Computed values

ZrNi2As2 (I4/mmm) was studied in HSE06 (remark: doubtful: it includes the strain energy of another functional's geometry), where its ΔH$_{f}$ equals -0.65 eV per atom.
Within r2SCAN, rhombohedral Sc$_{4}$ZnAs$_{4}$S (No. 160) (uniaxial [11-20] strain of -1.5%) (remark: doubtful) is found to have an electron band mass of 3.23 mₑ.
Within r²SCAN with HSE06 band edges, N on O's site in CaSnO3 (Pnma) (site 8d at 0.2 0.55 0.7) is found to have an E$_{ZPL}$ (hole capture, initial charge -1) of 2.62 eV, a lattice relaxation energy for hole capture by the -1 charge state of 1.01 eV, a ⟨ħω⟩ (h⁺ capture, initial q = -1) of 51 meV, a lower limit of the Huang-Rhys parameter for hole capture at q = -1 of 19.7, a crossing-point barrier for nonradiative multiphonon hole capture by the center in charge state -1 of 0.64 eV and a vertical emission energy for radiative hole capture by the -1 state of 1.61 eV.
Within r2SCAN, trigonal AlFe$_{8}$Zr$_{3}$ (No. 156) is found to have a bulk resistivity times mean free path along the axis where the product is largest of 28.6 ×10⁻¹⁶ Ω m² and a degree of transport spin polarisation of 41 %.
Within r2SCAN, tetragonal InZnCd$_{4}$Cu$_{2}$S$_{8}$ (No. 111) is found to have a net magnetic moment μ of 0.00 Bohr magnetons per atom.
matlockite-type SrClF was studied in r²SCAN+rVV10, where its density ρ equals 4.05 g/cm3, its energy above the lowest-energy combination of other phases equals -63 meV atom⁻¹ and its cohesion energy equals 5.06 eV per atom.
Within r2SCAN, orthorhombic Zn$_{2}$MgO$_{3}$ (No. 71) is found to have a B$_{0}$ of 184 GPa.
Within mBJ, CaInNO (Pca21) is found to have a calculated smallest direct gap of 2.408 eV.
the Si(111)/Hf$_{2}$Si interface, with La segregated at the interface was studied in r²SCAN with HSE06 band edges (remark: this method failed its lab check), where its φ$_{Bn}$ equals 0.45 eV and its φ$_{Bp}$ equals 0.67 eV.
Ti2CrCu (P4/mmm, tetragonal) was studied in r²SCAN+SOC, where its Ti orbital moment for magnetization along the c axis equals -0.002 Bohr magnetons and its local orbital moment on Ti for spin quantisation along the a axis equals -0.002 Bohr magnetons.
Within r2SCAN, tetragonal InAu$_{2}$Sc$_{3}$ (No. 123) is found to have a density of states at the Fermi level of 0.69 per eV per atom.
cubic Zn$_{2}$TiHf (No. 225) was studied in PBEsol+DMFT, where its maximum dynamically screened moment of a d shell in the paramagnetic state equals 0.212 Bohr magnetons, its max. instantaneous d moment equals 1.725 Bohr magnetons and its quasiparticle mass renormalization equals 1.189.
Interstitial nitrogen (N$_{\mathrm{i}}$) in orthorhombic SnMgN$_{2}$ (No. 33) (in equilibrium with the competing phases the host would decompose into) was studied in r²SCAN with HSE06 band edges (remark: further charges may be stable), where its energy of formation for net charge +3 with the electron chemical potential at the VBM equals 1.39 eV, its energy of formation for net charge +2 with the electron chemical potential at the VBM equals 1.43 eV, its energy of formation for net charge +1 with the electron chemical potential at the VBM equals 2.04 eV, its energy of formation for net charge 0 with the electron chemical potential at the VBM equals 3.68 eV and its energy of formation for net charge -1 with the electron chemical potential at the VBM equals 6.27 eV.
Within r²SCAN shifted to the HSE06 gap, monoclinic W$_{4}$Sr$_{7}$O$_{19}$ (No. 12) is found to have a refractive index n at 6° from [100] (λ = 589 nm) of 2.10, a n (E ∥ b, λ = 589 nm) of 2.16 and a refractive index approximately perpendicular to (001) at a wavelength of 589 nm of 2.17.
orthorhombic CoNbZr (No. 69) was studied in r2SCAN, where its ΔH$_{f}$ equals -0.11 eV per atom.
C vacancy in LiB13C2 (Imma) was studied in r²SCAN with HSE06 band edges, where its (−/2−) double acceptor level above the valence band equals 1.98 eV and its (−/2−) double acceptor level below the conduction band equals 1.41 eV.
SbP3O9 (C2221) was studied in r2SCAN (remark: has imaginary modes), where its most negative phonon frequency equals -31 1/cm, its phonon cutoff frequency equals 1364 1/cm and its highest zone-centre LO frequency equals 1362 1/cm.
tetragonal Zn$_{2}$HgCdTe$_{4}$ (No. 82) was studied in Stillinger-Weber (force field), where its lowest optical phonon frequency at Γ (imaginary shown as negative) equals 68.68 1/cm.
A small electron polaron in rhombohedral Ga$_{2}$MgSe$_{2}$S$_{2}$ (No. 166) was studied in r²SCAN+rVV10 (remark: no self-trapped carrier was found), where its stabilisation energy of the self-trapped state equals 0.00 eV.
triclinic VLaSe$_{4}$ (No. 2) was studied in r²SCAN+rVV10, where its overall nucleus-to-nucleus thickness of the 2D sheet equals 5.77 angstrom, its stacking period per layer in the parent crystal equals 7.19 angstrom and its shortest interlayer contact equals 3.59 angstrom.
RbSnPSe4 (P21/m) was studied in r²SCAN+rVV10, where its average Bader volume per Rb atom equals 28.8 Å^3, its average Bader volume per Sn atom equals 23.5 Å^3, its average Bader volume per P atom equals 14.2 Å^3 and its average Bader volume per Se atom equals 34.4 Å^3.
triclinic Ti$_{3}$AlS$_{6}$ (No. 2) was studied in r2SCAN, where its cell volume per atom equals 17.9 Å^3/atom.
the orthorhombic TaI$_{2}$Br$_{2}$ (103) surface (No. 71) was studied in r²SCAN+rVV10, where its surface formation energy equals 0.23 J/m^2.
Within r²SCAN+rVV10, monoclinic Nb$_{2}$Sn$_{2}$O$_{5}$ (No. 4) is found to have a ΔH$_{f}$ of -2.21 eV per atom.
monoclinic SnGeSi$_{2}$O$_{8}$ (No. 10) was studied in RS-DDH, where its calculated smallest direct gap equals 5.281 eV.
a-ZrLaO$_{x}$N$_{y}$ (Zr:La = 79:21, O:N = 89:11) was studied in r²SCAN+rVV10 (remark: a learned potential made the glass; this method failed its lab check; its conductivities tend to be low), where its AF thermal conductivity at 100 K equals 0.448 W/m-K, its AF thermal conductivity at 150 K equals 0.628 W/m-K, its AF thermal conductivity at 200 K equals 0.755 W/m-K, its AF thermal conductivity at 250 K equals 0.842 W/m-K, its AF thermal conductivity at 400 K equals 0.974 W/m-K and its AF thermal conductivity at 500 K equals 1.01 W/m-K.
Within revPBE, V2AlC MAX phase (P63/mmc) is found to have an aggregate shear modulus of 129 GPa, an E (polycrystalline average) of 308 GPa, a polycrystalline Poisson's ratio ν of 0.191, an elastic stiffness coefficient c$_{11}$ of 328 GPa, an elastic stiffness coefficient c$_{12}$ of 69.3 GPa and an elastic stiffness coefficient c$_{13}$ of 97.0 GPa. Experimentally, V2AlC (P63/mmc) has a shear modulus of 116 GPa (polycrystal, ultrasonic speeds of sound), a Young's modulus of 283 GPa (211 MAX phase) and a Poisson's ratio of 0.2 (211 MAX phase).
triclinic CrMn$_{2}$Pb$_{2}$O$_{9}$ (No. 2) was studied in r²SCAN+U, where its magnitude of m$_{s}$(Mn) with SOC equals 2.60 Bohr magnetons and its total spin magnetic moment with spin-orbit coupling equals 5.99 μB per formula unit.
N-type carriers in hexagonal InMgSm (No. 189) was studied in r²SCAN+SOC (remark: The undoped crystal's own electrons and holes change the coefficient by 10 μV/K or more up to 10²¹ per cm³ at 300 K, up to 10²¹ at 600 K and up to 10²¹ at 900 K, and the second set's often at heavier doping and lower temperature too. Those values hang on the overlap, and on giving electrons and holes the same relaxation time. r2SCAN can close a real gap. In the DFT code and without spin-orbit coupling, HSE06 gives these bands no gap), where its 900 K Seebeck coefficient when doped to 1e+18 carriers per cubic centimeter equals -24 uV/K, its 900 K Seebeck coefficient when doped to 1e+19 carriers per cubic centimeter equals -24 uV/K, its 900 K Seebeck coefficient when doped to 1e+20 carriers per cubic centimeter equals -29 uV/K and its 900 K Seebeck coefficient when doped to 1e+21 carriers per cubic centimeter equals -49 uV/K.
Within r2SCAN, neutral hydrogen in an interstitial position (H$_{\mathrm{i}}$) in xenotime-type ScAsO$_{4}$ (36-atom simulation cell) is found to have a net μ$_{spin}$ per cell of 1 Bohr magnetons and a maximum local spin moment of 0.248 Bohr magnetons.
Within r²SCAN+U, NiFe2V3(PO4)6 (P1) is found to have a calculated band gap of 0.66 eV.
triclinic RbPH (No. 1) was studied in r²SCAN+rVV10 shifted to the HSE06 gap, where its energy at which direct absorption first reaches 1 per micrometre equals 2.84 eV, its calculated optical absorption onset relative to E$_{g}$ equals 0.19 eV, its energy at which direct absorption first reaches 10 per micrometre equals 3.57 eV, its α$_{dir}$(589 nm) equals 0.00 per μm and its ideal solar conversion efficiency of a 0.5 micron thick PV cell without phonon-assisted absorption equals 5.8 %.